When NaCl (Fm-3m) is measured, the linear thermal expansion coefficient is 40 10⁻⁶/K (300 K), the Grüneisen parameter is 1.6, the heat capacity is 50.5 J/(mol K) (298 K) and the standard entropy is 72.5 J/(mol K) (halite, 298 K). With PET-OMAD-S (machine-learned potential), we obtain for rock-salt NaCl [Fm-3m] an isotropically averaged linear thermal expansion coefficient (TEC) at room temperature of 37.05 ppm/K, a mode-averaged Grüneisen parameter at room temperature of 1.549, a heat capacity at constant pressure (300 K) of 50.34 J/(mol K) and an absolute entropy at 298.15 K of 72.48 J/(mol K). As measured, InI (Cmcm) at ambient pressure has a linear thermal expansion coefficient of 36 10⁻⁶/K (along b, 298 to 498 K, X-ray diffraction), a heat capacity of 51.9 J/(mol K) (298 K) and a standard entropy of 130 J/(mol K) (298 K). With PBEsol, we obtain for indium monoiodide (InI) [Cmcm] (at p = 2 GPa) a frequency of the lowest Γ-point optical mode (negative values denote imaginary frequencies) of 27.18 cm-1, an isotropically averaged linear thermal expansion coefficient (TEC) at room temperature of 25.20 ppm/K, a mode-averaged Grüneisen parameter at room temperature of 1.905, a heat capacity at constant pressure (300 K) of 51.54 J/(mol K) and an absolute entropy at 298.15 K of 109.64 J/(mol K). Calculations on K3W4O12 [P4/mmm] with PBEsol, quasi-harmonic to first order, at constant pressure yield a molar heat capacity C_p at room temperature using the PBEsol functional of 372 J/(mol K). With a learned potential, harmonic, on a structure that the potential relaxed and DFT didn't, we obtain for Na3GdO3 [Pm-3m] a first phononic band gap edge ratio from a machine-learned interatomic potential (upper/lower, 1 when there is no gap) of 1, a zero-point vibrational energy (ZPVE) from a machine-learning interatomic potential of 48.2 meV per atom and a MLIP vibrational entropy S_vib at 298 K of 167.3 J/(mol K). Calculations on CuAu-ordered In0.5Ga0.5Sb with PET-OMAD-S (machine-learned potential) yield an isotropically averaged linear thermal expansion coefficient (TEC) at room temperature of 3.516 ppm/K, a mode-averaged Grüneisen parameter at room temperature of 0.362, a heat capacity at constant pressure (300 K) of 48.12 J/(mol K) and an absolute entropy at 298.15 K of 83.68 J/(mol K). Calculations on Na2HgGe [Cmcm] (element: Na) with PET-OMAD, harmonic, on a structure that the potential relaxed and DFT didn't yield a first phononic band gap edge ratio from a machine-learned interatomic potential (upper/lower, 1 when there is no gap) of 1, a zero-point vibrational energy (ZPVE) from a machine-learning interatomic potential of 20.1 meV per atom, a MLIP vibrational entropy S_vib at 298 K of 180.4 J/(mol K), a Na-projected average phonon frequency ⟨ω⟩ (ML potential) of 125 cm-1, a mean force constant of Na from a machine-learned potential of 23 N/m and an rms displacement of Na along one axis at 0 K from a machine-learned potential of 0.0809 Å. Calculations on CsNaThTe3 [Cmcm] (element: Cs) with PBEsol, harmonic, at constant volume yield an isochoric heat capacity at T = 298 K from harmonic lattice dynamics (DFT-PBEsol) of 146.4 J/(mol K). Calculations on Cs4H3F [Pm-3m] with PBEsol (remark: doubtful) yield an isotropically averaged linear thermal expansion coefficient (TEC) at room temperature of 44.39 ppm/K, a mode-averaged Grüneisen parameter at room temperature of 1.494, a heat capacity at constant pressure (300 K) of 175.60 J/(mol K) and an absolute entropy at 298.15 K of 313.04 J/(mol K). Calculations on BaAuAs [P6_3/mmc] with PET-OMAD-S (machine-learned potential) yield an absolute entropy at 298.15 K of 141.69 J/(mol K). Experimentally, MgS (Fm-3m) has a linear thermal expansion coefficient of 14.6 10⁻⁶/K (cubic), a heat capacity of 10.887 cal/(mol K) (298 K) and a standard entropy of 50.33 J/(mol K) (298.15 K). With PET-OMAD-S (machine-learned potential), we obtain for rock-salt magnesium sulphide (MgS) an isotropically averaged linear thermal expansion coefficient (TEC) at room temperature of 19.39 ppm/K, a mode-averaged Grüneisen parameter at room temperature of 1.939, a heat capacity at constant pressure (300 K) of 46.64 J/(mol K) and an absolute entropy at 298.15 K of 50.78 J/(mol K). Experiment gives HfB2 (P6/mmm) a linear thermal expansion coefficient of 5.7 10⁻⁶/K, a heat capacity of 49.45 J/(mol K) (298 K) and a standard entropy of 10.2 cal/(mol K) (298 K). With PET-OMAD-S (machine-learned potential), we obtain for AlB2-type HfB2 [P6/mmm] an isotropically averaged linear thermal expansion coefficient (TEC) at room temperature of 4.811 ppm/K, a mode-averaged Grüneisen parameter at room temperature of 1.135, a heat capacity at constant pressure (300 K) of 50.61 J/(mol K) and an absolute entropy at 298.15 K of 45.93 J/(mol K). Calculations on Mn7ThO12 [Im-3] with PBEsol, harmonic, at constant volume yield an isochoric heat capacity at T = 298 K from harmonic lattice dynamics (DFT-PBEsol) of 400 J/(mol K). With PET-OMat, quasi-harmonic to first order, at constant pressure (on a structure that the potential relaxed and DFT didn't), we obtain for FeRuO4 [Cmmm] a molar heat capacity C_p at room temperature using a machine-learning force field of 117.0 J/(mol K). Calculations on Sc3B2N3 [Cmmm] with PBEsol, quasi-harmonic to first order, at constant pressure, with the electrons' part, if any yield a molar heat capacity C_p at room temperature using the PBEsol functional of 139.2 J/(mol K). As measured, CuAl2 (I4/mcm) has a heat capacity of 73.56 J/(mol K) (290 to 373 K, mean over 17-100 C). Calculations on fluorite-type CuAl2 [Fm-3m] (element: Al) with r²SCAN, harmonic, at constant volume yield an isochoric heat capacity at 298 K from r2SCAN harmonic lattice dynamics of 66.9 J/(mol K). With PBEsol, harmonic, we obtain for PrPtSb [P63mc] a S_vib (298 K, PBEsol) of 135.0 J/(mol K), a lowest phonon frequency at cell-doubling q-points (PBEsol, negative if imaginary) of 24 cm-1, a GGA-PBEsol frequency of the top Gamma-point phonon excluding the LO shift of 184 cm-1, a centroid of the PBEsol phonon density of states of 107 cm-1, a PBEsol zero-point energy of 19.9 meV per atom and a top-to-bottom frequency ratio of the lowest-lying gap in the PBEsol phonon spectrum (1 when there is no gap) of 1.21.